Values from experiment

## SiC (3C cubic zincblende, F-43m, Z = 4, powder diffraction reference card)
Experimental results
volume of the unit cell: 82.82 Å³

## CuFe2O4 (spinel, Fd-3m, Z = 8, X-ray powder diffraction)
Experimental results
volume of the unit cell: 586.2 Å³

## Cs2O (anti-CdCl2 type, R-3m, hexagonal axes, 9 atoms per cell)
Experimental results
volume of the unit cell: 296.7 Å³

## HfB2 (C32, P6/mmm, 3 atoms per cell, Hf-rich)
Experimental results
volume of the unit cell: 29.7 Å³

## Ni3Al (L12, Pm-3m, 4 atoms per cell, no ternary addition)
Experimental results
volume of the unit cell: 45.12 Å³

## Fe2As (Cu2Sb type, P4/nmm, 6 atoms per cell)
Experimental results
volume of the unit cell: 79.04 Å³

## Na3SbO4 (P2/c, 16 atoms per cell, diffraction)
Experimental results
volume of the unit cell: 195.3 Å³

## ScSn2 (I41/amd, Z = 8, 293 K)
Experimental results
volume of the unit cell: 556.2 Å³